DFT results

We ran r²SCAN+rVV10 with HSE06 band edges on ZnPS₃/BiOI bilayer and found that its electron barrier from the lower sheet into the upper is 1.41 eV.
We ran r2SCAN meta-GGA on CsBaB₃O₆ in P321 and found that its r2SCAN gap without the coupling is 4.54 eV.
When Bi on the S site (site 2 of 2) in a sheet of Sn₃S₅Se (1 out of 20) is calculated with DFT (PBEsol) (remark: doubtful), the work function is 5.54 eV.
We ran r2SCAN meta-GGA on CoRh₆Pt₅ in Immm and found that its resistivity times mean free path along worst axis is 7.42 ×10⁻¹⁶ Ω m² and its spin polarisation of current is -15 %.
When Ca₄Cu₃Am₂O₈Cl₄ in I4/mmm is calculated with r²SCAN+U+rVV10, the energy of formation is -2.48 eV/atom.
We ran harmonic phonons in HSE06 (as a correction to r²SCAN's) on Li₂O₂ in Pnnm (element: Li) and found that its lowest optical phonon at Γ (negative if imaginary) by HSE06 is 114 cm⁻¹, its highest phonon at Γ without the LO shift by HSE06 is 945 cm⁻¹, its lowest phonon among the waves that double the cell (negative if imaginary) by HSE06 is 79 cm⁻¹, its most imaginary phonon (negative, or 0 if there is none) by HSE06 is 0 cm⁻¹, its top of the phonon spectrum by HSE06 is 947 cm⁻¹ and its mean phonon frequency by HSE06 is 408 cm⁻¹. In the lab, Li2O2 (P63/mmc) shows a highest zone-centre phonon of 790 cm⁻¹ (powder, Raman).
We ran PET-OMAD-S (machine-learned potential) on BaPbTe₂ in P4/mmm (remark: without LO-TO splitting) and found that its top optical phonon is 131 cm-1.
We ran HSE06 hybrid DFT on NaLiY₂F₈ in Cmcm and found that its calculated least direct gap is 9.60 eV and its calculated band gap with spin-orbit coupling is 9.59 eV.